Computed values

| Compound | Symmetry | System | experiment | Functional | Remark | Result |
|---|---|---|---|---|---|---|
| Ta₃W(PO₄)₆ | R3, #146 | - | - | r2SCAN+U | - | rms displacement at 298 K (O, c) 0.112 Å; rms displacement at 298 K (O, perpendicular to c) 0.107 Å |
| Gd₄BiSbS₄ | P4/mmm, #123 | - | - | DFT (r2SCAN) | - | density of states within about 0.2 eV of the Fermi level 0.577 states/eV per atom; spin polarisation near the Fermi level 6.71 %; largest spin moment on one atom 7.004 μB |
| BaF₄ | R3̄m, #166 | - | - | DFT (r2SCAN) | - | electron mass (along c) 1.2 m_e |
| Sr2YTaO6 | Fm-3m | - | Sr2YTaO6 (P21/c): volume = 14.04 Å³/atom (293 K, diffraction) | DFT (r2SCAN) | - | volume 15 Å³/atom |
| CaRhO6Br | P312 | - | - | DFT-PBEsol | - | hole mass (harmonic mean over directions) 1.224 m_e; shear modulus (Hill average) 54.99 GPa; Young's modulus (Hill average) 140.7 GPa; elastic constant C11 243.3 GPa; elastic constant C12 103.9 GPa |
| ScNi₃Ge₂ | P6/mmm, #191 | - | - | DFT (r2SCAN) | - | mean Bader basin volume (Sc) 11.6 Å³; mean Bader basin volume (Ni) 13.8 Å³; mean Bader basin volume (Ge) 15.1 Å³ |
| Ca₂MnGeO₆ | P2₁/c, #14 | temp. 600 K | - | r2SCAN+U | - | cubic forces at classical thermal displacements percent of harmonic 21; four phonon percent of heat carrying phonons scattering 12; tunnelling percent of conductivity 27 |
| PtGeTe | P2₁3, #198 | - | - | r2SCAN shifted to the HSE06 gap | - | refractive index at long wavelengths 4.98; electronic permittivity 24.8; refractive index at 589 nm 5.06; onset of direct absorption at 1 per μm 0.90 eV; calculated onset above band gap 0.39 eV; onset of direct absorption at 10 per μm 1.18 eV |
| FrCeCuS₃ | Cmcm, #63 | - | - | r2SCAN+rVV10 | - | hole mass (along a) 1.2 m_e; hole mass (along b) 2.4 m_e; hole mass (along c) 3.9 m_e |
| BaCe₂O₄ | Pnma, #62 | - | - | r2SCAN+U shifted to the HSE06 gap | - | refractive index at 589 nm (along a) 2.10; refractive index at 589 nm (along b) 2.08; refractive index at 589 nm (along c) 2.11 |
| BaLaS₂F | P4/nmm, #129 | - | - | r2SCAN+rVV10 | - | electron density of states mass 0.98 m_e; effective density of conduction states at 300 K 2.4e+19 per cm³; distance to the next conduction band 0.64 eV; hole mass 2.1 m_e; hole density of states mass 5.6 m_e; effective density of valence states at 300 K 3.4e+20 per cm³ |
| AgMgSnSe₄ | Imma, #74 | - | - | r2SCAN+rVV10 | - | absorption of a small sphere in water (400 to 700 nm) 9.6 μm²/μm³; absorption of a small sphere in water (700 to 1350 nm) 13 μm²/μm³ |
| Lu3Au3Sb4 | I-43d | - | - | DFT (r2SCAN) | - | net moment 0.0 μB/atom |
| R-3m Sr2NBr(10-11) on P21/m ZrS3(001) | - | - | - | r2SCAN+rVV10 with HSE06 band edges | - | valence offset (film less substrate) 0.599 eV; conduction offset (film less substrate) 1.51 eV |
| Pa₂MoSi₂ | P4/mbm, #127 | - | - | DFT (r2SCAN) | - | field gradient Vzz (Mo) 13.3 ×10²¹ V/m²; field gradient's asymmetry (Mo) 0.00; quadrupole coupling size (Mo) 7.08 MHz; highest NQR line (Mo) 2.13 MHz; field gradient Vzz (Si) 2.02 ×10²¹ V/m²; field gradient's asymmetry (Si) 0.39 |
| C14 CeOs₂ | P6₃/mmc, #194 | - | - | DFT (r2SCAN) | - | shear modulus 26 GPa; Young's modulus 75 GPa |
| ordered ZnTe₀.₂Se₀.₈ | I4̄m2, #119 | F-for-Te substitution, under the most favorable growth conditions for the defect | - | r2SCAN with HSE06 band edges | - | formation energy with Fermi level at valence band top (charge +1) -0.15 eV; formation energy with Fermi level at valence band top (charge 0) 1.66 eV; formation energy with Fermi level at valence band top (charge -1) 2.66 eV |
| Na₃BP₂ | P2₁/c, #14 | B-on-P antisite defect, on the 4e position, fractional coordinates 0.45, 0.06, 0.73 | - | DD-RSH-CAM | - | transition level above valence band (+1/0) 0.29 eV; transition level below conduction band (+1/0) 2.98 eV; transition level above valence band (0/-1) 1.82 eV; transition level below conduction band (0/-1) 1.45 eV; transition level above valence band (-1/-2) 2.46 eV; transition level below conduction band (-1/-2) 0.81 eV |
| Mn2RuAl3 | Pmma | (131) surface | - | DFT (r2SCAN) | - | work function 4.6 eV |
| orthorhombic AGS | - | native Ga interstitial | - | r2SCAN with HSE06 band edges | further charges may be stable | zero phonon line (electron capture at charge +2) 1.90 eV; relaxation energy (electron capture at charge +2) 0.35 eV; mean phonon energy (electron capture at charge +2) 27 meV; lower bound on the Huang Rhys factor (electron capture at charge +2) 13.0; classical barrier to nonradiative capture (electron capture at charge +2) 1.69 eV; emission peak if radiative (electron capture at charge +2) 1.54 eV |
| MnCoGe₂ | Pmn2₁, #31 | - | - | DFT (r2SCAN) | - | volume 14 Å³/atom |
| MgPdV2O6 | C2/m | - | - | r2SCAN+U | - | volume 12 Å³/atom |
| C₁₂H₁₂CdI₂N₂ | C2/c, #15 | - | - | r2SCAN+rVV10 shifted to the HSE06 gap | - | refractive index at long wavelengths 1.95; electronic permittivity 3.79; refractive index at 589 nm 2.05; birefringence at long wavelengths 0.017; birefringence at 589 nm 0.081; Abbe number 9.3 |
| K2MgF4 | I4/mmm | - | - | DFT (r2SCAN) | - | vibrational free energy (50 K) 44 meV/atom; vibrational free energy (100 K) 42 meV/atom; vibrational free energy (200 K) 28 meV/atom; vibrational free energy (298 K) 5 meV/atom; vibrational free energy (600 K) -105 meV/atom; vibrational free energy (1000 K) -311 meV/atom |
| huntite-type yttrium gallium borate | - | - | - | DFT (r2SCAN) | - | electron Frohlich coupling 3.07; electron polaron binding 172 meV; electron polaron mass 1.1 m_e; mean longitudinal polar phonon 54 meV |
| ScIn₂AlO₆ | R3, #146 | - | - | DFT (r2SCAN) | - | electron Frohlich coupling 1.34; electron polaron binding 108 meV; electron polaron mass 0.45 m_e; hole Frohlich coupling 4.70; hole polaron binding 398 meV; hole polaron mass 15 m_e |
| Mn3V2O8 | Cmce | - | - | r2SCAN+U | - | mean phonon frequency (Mn) 186 cm-1; mean phonon frequency (V) 406 cm-1; mean phonon frequency (O) 421 cm-1 |
| BeCdGe₂As₄(001) surface | I4̄, #82 | outermost layer a half layer of As, subsurface CdGe, from the bulk band edges | - | DFT (r2SCAN) | - | surface ionization energy 5.1 eV |
| cubic InAs(110) contacted by hexagonal Sm(0001) | - | - | - | r2SCAN+rVV10 with HSE06 band edges | this method failed a lab check: a barrier's change between two metals on one substrate; 4f levels left out | electron barrier -0.60 eV; hole barrier 0.90 eV |
| AuIrF₆ | P1̄, #2 | - | - | DFT (r2SCAN) | - | elastic constant (C44) 9.3 GPa; elastic constant (C55) 27.1 GPa; elastic constant (C66) 9.1 GPa; elastic constant (C14) -8.8 GPa; elastic constant (C15) 6.8 GPa; elastic constant (C16) -1.0 GPa |
| C₄H₈N₂NiO₆ | P2₁/c, #14 | - | - | r2SCAN+U+rVV10 | - | energy above hull 123 meV/atom; density 1.87 g/cm³ |
| NiPd₂Pt₆ | C2/m, #12 | - | - | DFT (r2SCAN) | - | plasma frequency 4.22 eV; rms Fermi velocity 2.94 ×10⁵ m/s; resistivity times mean free path 9.95 ×10⁻¹⁶ Ω m²; lowest plasma frequency 3.90 eV; highest plasma frequency 4.56 eV; resistivity times mean free path along best axis 8.99 ×10⁻¹⁶ Ω m² |